Simulation summary

orthorhombic SnSr2O4 (#64), Cr_Sn by r²SCAN with HSE06 band edges => E(+2/+1) - E_VBM 0.97 eV, E_CBM - E(+2/+1) 3.64 eV, E(+1/0) - E_VBM 1.66 eV, E_CBM - E(+1/0) 2.94 eV, E(0/-1) - E_VBM 2.49 eV, E_CBM - E(0/-1) 2.11 eV
cubic BaSnO3 (100) with a tetragonal BiOI (001) overlayer, coincidence cell 3 by r²SCAN+rVV10 with HSE06 band edges => barrier height for holes going from BiOI to BaSnO3 -0.338 eV, barrier height for electrons going from BaSnO3 to BiOI -0.911 eV
w-BAs, temp. 300 K by DFT-r2SCAN => κ_ph ∥ a 1200 W m-1 K-1, κ_lat (b axis) 1200 W m-1 K-1, lattice thermal conductivity along the c axis 890 W m-1 K-1 [experimental value: BAs (F-43m): thermal conductivity = 1500 W/(m K) (295 K, nanosecond TDTR); BAs (zincblende, F-43m): thermal conductivity = 1200 W/(m K) (single crystal, two-step CVT growth)]
rhombohedral CdCuF6 (#148) by DFT-HSE06 => largest magnitude of the magnetisation integrated over one Cu-centred atomic sphere 0.62 μ_B, largest magnitude of the magnetisation integrated over one F-centred atomic sphere 0.17 μ_B
trigonal Zn3SeS2 (#156) by DFT-HSE06 => calculated min. direct gap 2.62 eV, calculated energy gap including spin-orbit interaction 2.49 eV, density 4.47 g/cc, E_compound − E_competing phases 11 meV per atom
orthorhombic In5S5Br (#31) by HSE06 with spin–orbit coupling => intrinsic S_aa(900 K) -365 uV/K, Seebeck coefficient S_b of the undoped material at 900 K -618 uV/K, Seebeck coefficient along c at zero doping and T = 900 K 235 uV/K
monoclinic ordered In0.4Ga0.6P0.8Sb0.2 (#8) by PBEsol+D3(BJ) => calculated energy band gap 0.40 eV
tetragonal MoKCs2BrF5 (#107), -1.5% (001) biaxial strain by DFT-PBEsol => lowest Γ-point phonon frequency excluding acoustic modes (imaginary reported as negative) 52.68 cm⁻¹
orthorhombic Zn11Hf3 (#71) by DFT-r2SCAN => worst-axis ρ_0λ 19.2 ×10⁻¹⁶ Ω m²
tetragonal FeNb4Ta5 (#123) by DFT-r2SCAN => maximum sphere-projected spin moment 1.95 μ_B
orthorhombic V2Nb4Si5 (#72), (011) surface plane, terminated by NbVSi over Nb by DFT-r2SCAN => workfunction 3.92 eV
tetragonal Mg6PdCa (#123) by DFT-r2SCAN => volume per atom 25.2 Å³/atom
Ag2CdSiS4 (Pmn21), neutral Si vacancy, Si-rich by DFT-r2SCAN => change in net magnetisation 0.0 μ_B
hexagonal CSe2 (#194) by r²SCAN+rVV10 => average DOS within approximately ±0.2 eV of the Fermi level 0.588 states/eV per atom, total energy with respect to the Cmce structure 988.3 meV per atom
wurtzite AlSb (#186), Mg_Al by DFT-HSE06 => E(0/-1) - E_VBM 0.05 eV, E_CBM - E(0/-1) 1.59 eV
triclinic C4H14CaN2O7 (#2), hole-type charge carriers by HSE06 with spin–orbit coupling => S (600 K, doping 1e+18 cm⁻³) 740 uV/K, S (600 K, doping 1e+19 cm⁻³) 541 uV/K, S (600 K, doping 1e+20 cm⁻³) 343 uV/K, S (600 K, doping 1e+21 cm⁻³) 142 uV/K